First-principles data

According to DFT (r2SCAN), Y2Ga3Si (Pmm2) has a Drude plasma frequency in the a direction of 3.7 eV, a ħω_p,b of 4.5 eV and a plasma frequency ωp along c of 4.1 eV.
According to DFT (r2SCAN), SrZnSi (P63/mmc) has a ħΩ_p of 1.7 eV, a r.m.s. band velocity at the Fermi level of 0.39 ×10⁶ m/s, a density of states at the Fermi level for both spins of 0.18 per eV per atom, a λe-ph of 0.17, an electron–phonon transport coupling constant λtr of 0.22 and a phonon energy ħω where cumulative λtr(ω) reaches λtr/2 of 20 meV.
At the PBEsol + SOC level, Y3IrPt2Sn3 (P-62m) shows a Drude plasma frequency in the a direction of 2.6 eV and a plasma frequency ωp along c of 4.3 eV.
According to DFT (r2SCAN), L12 NbZn3 has a ħΩ_p of 4.6 eV, a r.m.s. band velocity at the Fermi level of 0.61 ×10⁶ m/s, an electron–phonon coupling-weighted log-average phonon energy ħω_log of 19 meV, an α²F(ω)/ω-weighted RMS phonon energy of 21 meV, a product λ⟨ω²⟩ of electron-phonon coupling strength and mean-square phonon energy of 82 meV² and a median phonon energy weighted by α²F(ω)/ω of 19 meV.
According to PBEsol + SOC, MgRhIr2 (Imm2) has a ħΩ_p of 5.1 eV, a r.m.s. band velocity at the Fermi level of 0.53 ×10⁶ m/s, an electron–phonon coupling-weighted log-average phonon energy ħω_log of 18 meV, an α²F(ω)/ω-weighted RMS phonon energy of 19 meV, a product λ⟨ω²⟩ of electron-phonon coupling strength and mean-square phonon energy of 93 meV² and a median phonon energy weighted by α²F(ω)/ω of 17 meV.
In experiments on PtSi (Pnma), the plasma energy is 3.69 eV (film, IR ellipsometry). At the DFT (r2SCAN) level, PtSi (I4/mcm) shows a Drude plasma frequency in the a direction of 2.7 eV and a plasma frequency ωp along c of 4.0 eV.
According to PBEsol + SOC, L10 PtZn (P4/mmm) has a Drude plasma frequency in the a direction of 6.4 eV and a plasma frequency ωp along c of 8.3 eV.
According to DFT (r2SCAN), ZrAl4C4 (P-3m1) has a ħΩ_p of 1.8 eV, a r.m.s. band velocity at the Fermi level of 0.36 ×10⁶ m/s, a density of states at the Fermi level for both spins of 0.11 per eV per atom, a λe-ph of 0.23, an electron–phonon transport coupling constant λtr of 0.33 and a phonon energy ħω where cumulative λtr(ω) reaches λtr/2 of 44 meV.
According to DFT (r2SCAN), La2O (P4/mmm) has a ħΩ_p of 5.3 eV, a r.m.s. band velocity at the Fermi level of 0.49 ×10⁶ m/s, an electron–phonon coupling-weighted log-average phonon energy ħω_log of 9.7 meV, an α²F(ω)/ω-weighted RMS phonon energy of 14 meV, a product λ⟨ω²⟩ of electron-phonon coupling strength and mean-square phonon energy of 290 meV² and a median phonon energy weighted by α²F(ω)/ω of 9.2 meV.
According to PBEsol + SOC, Ta2CrB2 (P4/mbm) has a Drude plasma frequency in the a direction of 2.2 eV and a plasma frequency ωp along c of 2.8 eV.
At the DFT (r2SCAN) level, TbHg (Pm-3m) shows a ħΩ_p of 4.6 eV, a r.m.s. band velocity at the Fermi level of 0.53 ×10⁶ m/s, a density of states at the Fermi level for both spins of 0.75 per eV per atom, a λe-ph of 0.67, an electron–phonon transport coupling constant λtr of 0.80 and a phonon energy ħω where cumulative λtr(ω) reaches λtr/2 of 6.1 meV.